formula	symmetry	case	method	remark	result	experiment
Rb2Be2Si2O7	Pnn2	-	DFT-r2SCAN	-	conduction-band effective mass 0.50 m0	-
InCuPbS3	Cmcm	-	DFT-r2SCAN	-	hole effective mass mh* harmonically averaged over directions 1.415 m0	-
molybdenum (Mo)	-	(110) surface plane	DFT-r2SCAN	-	E_vac − EF 4.58 eV	work function = 4.95 eV ((110) face)
EuAl4	I4/mmm	-	DFT-r2SCAN	-	average net Bader charge per Eu atom 1.23 e	-
CdI2-type cobalt(II) bromide	-	-	DFT-HSE06	-	max abs(m) in Co atomic spheres 2.68 Bohr magnetons; max abs(m) in Br atomic spheres 0.11 Bohr magnetons	ordered moment = 2.8 μB (for Co, neutron diffraction)
Cs3In2I5Br2	I4/mmm	-	r2SCAN+rVV10	-	V/N 45.0 Å3/atom	-
Cs2LiSrBr5	Cmc21	-	r2SCAN+rVV10 shifted to the HSE06 gap	-	optical absorption edge at 1 μm⁻¹ (direct transitions only) 5.62 eV; calculated E_onset − Eg 0.12 eV; optical absorption edge at 10 μm⁻¹ (direct transitions only) 6.59 eV; direct absorption coefficient at 589 nm 0.00 per μm; ideal solar conversion efficiency of a 0.5 micron thick PV cell without phonon-assisted absorption 0.0 %	-
Fe2Rh3	I4/mmm	-	DFT-r2SCAN	-	interband ε2 at 0.5 eV 20; interband ε2 at 0.75 eV 35; interband ε2 at 1 eV 40; interband ε2 at 1.25 eV 43; interband ε2 at 1.5 eV 44; interband ε2 at 2 eV 26	-
C30H18F4	P-1	-	r2SCAN+SOC	-	energy separation of the spin-split valence bands 0.00 meV; α (VB spin splitting) 0.00 eV Å; spin splitting of the conduction band 0.00 meV; linear spin-splitting coefficient of the conduction band 0.00 eV Å	-
(Ba0.625Sr0.375)2SiO4	Pnma	random substitutional alloy	DFT-HSE06	The cell didn't keep the structure that is given, since the atoms of one kind of site moved 0.26 Å together, so its values are those of a distorted form	calculated band gap in the presence of spin-orbit coupling 6.29 eV	-
InGaAs2(001) [zincblende (100)]/LaOBr(001)	-	-	r2SCAN+rVV10	-	work of separation 0.423 J/m2; minimum distance across the interface d_min 2.98 angstrom; dipole potential step across the interface 0.117 eV	-
Cu2ZrSi	Cmcm	-	DFT-r2SCAN	-	bulk elastic modulus 154 GPa	-
Sc8GaS4	I4/m	-	DFT-r2SCAN	-	ρλ product along the least favorable axis 39.8 ×10⁻¹⁶ Ω m²	-
amorphous Fe66B18Zr16	-	-	DFT-r2SCAN	a learned potential made the glass	harmonic phonon specific heat at 100 K 0.227 kJ/(kg K); harmonic phonon specific heat at 150 K 0.310 kJ/(kg K); harmonic phonon specific heat at 200 K 0.359 kJ/(kg K); harmonic phonon specific heat at 250 K 0.389 kJ/(kg K); harmonic phonon specific heat at 300 K 0.408 kJ/(kg K); harmonic phonon specific heat at 400 K 0.431 kJ/(kg K)	-
SbS2	P21	-	r2SCAN+rVV10	-	mass per unit volume 4.28 g/cm³; signed distance to the hull of all other phases (positive above) 21 meV per atom; cohesive energy of the solid 3.23 eV/atom	-
Si3C	P-4m2	-	vdW-DF3-opt2	-	DOS within ~0.2 eV of EF 0.121 states/eV per atom	-